Simulation summary

wurtzite aluminium nitride [P6_3mc, #186], +1.5% uniaxial strain along [1-100] / DFT (PBEsol) / frequency of the lowest Γ-point optical mode (negative values denote imaginary frequencies): 235.2 1/cm / mean phonon thermal conductivity κph at a temperature of 300 K: 292.8 W/m-K / lattice contribution to the thermal conductivity normal to the c axis at 300 K: 304.1 W/m-K / lattice thermal conductivity κL along c at 300 K: 270.1 W/m-K / average κL at 300 K (isotopically pure): 293.1 W/m-K; vs lab value: unstrained AlN (P63mc): thermal conductivity 180 W/(m K) (ceramic, sintered), thermal conductivity 285 W/(m K) (300 K); unstrained AlN (wurtzite, P63mc): thermal conductivity 2.85 W/(cm K), or 285 W/(m K) (300 K, highest measured value)
hexagonal titanium diboride / DFT (r2SCAN) / frequency of the lowest Γ-point optical mode (negative values denote imaginary frequencies): 519.4 1/cm / phonon-induced electrical resistivity parallel to the basal plane at 300 K: 6.399 μΩ-cm / ρph(300 K) along c: 8.084 μΩ-cm / λ: 0.126 / electronic mean free path at T = 300 K: 37.43 nm; vs lab value: resistivity 7 μΩ cm, resistivity 6.5 μΩ cm (single crystal, along c, 293 K)
NaBi [P4/mmm], at 0.5 GPa / DFT (PBE) / frequency of the lowest Γ-point optical mode (negative values denote imaginary frequencies): 114.6 1/cm
YNiSb [F-43m, #216], +2.4% biaxial strain in the (001) plane / DFT (PBEsol) / frequency of the lowest Γ-point optical mode (negative values denote imaginary frequencies): 154.8 1/cm / mean phonon thermal conductivity κph at a temperature of 300 K: 7.378 W/m-K / lattice contribution to the thermal conductivity normal to the c axis at 300 K: 6.796 W/m-K / lattice thermal conductivity κL along c at 300 K: 8.544 W/m-K / average κL at 300 K (isotopically pure): 7.534 W/m-K; vs lab value: unstrained YNiSb (F-43m): thermal conductivity 2.3 W/(m K) (300 K, lattice part)
ordered Hf0.5Zr1.5AlC [P3m1, #156] / DFT (PBEsol) / frequency of the lowest Γ-point optical mode (negative values denote imaginary frequencies): 63.25 1/cm / phonon-induced electrical resistivity parallel to the basal plane at 300 K: 13.62 μΩ-cm / ρph(300 K) along c: 57.36 μΩ-cm / λ: 0.230 / electronic mean free path at T = 300 K: 10.80 nm
Li2CAs2 [I4/mmm, #139] / PET-OMat-S (machine-learned potential) / frequency of the lowest Γ-point optical mode (negative values denote imaginary frequencies): 50.57 1/cm
Ga2AlAs3 [I-4m2] / PET-OMat-S (machine-learned potential) / frequency of the lowest Γ-point optical mode (negative values denote imaginary frequencies): 72.13 1/cm / mean phonon thermal conductivity κph at a temperature of 300 K: 27.11 W/m-K / lattice contribution to the thermal conductivity normal to the c axis at 300 K: 29.35 W/m-K / average κL at 300 K (isotopically pure): 27.50 W/m-K
SiC [P-6m2], -1% biaxial strain in the (0001) plane / GFN1-xTB (tight binding) (remark: doubtful: it relaxed to a cell whose proportions differ from the given one's by over 8%) / frequency of the lowest Γ-point optical mode (negative values denote imaginary frequencies): 16.13 1/cm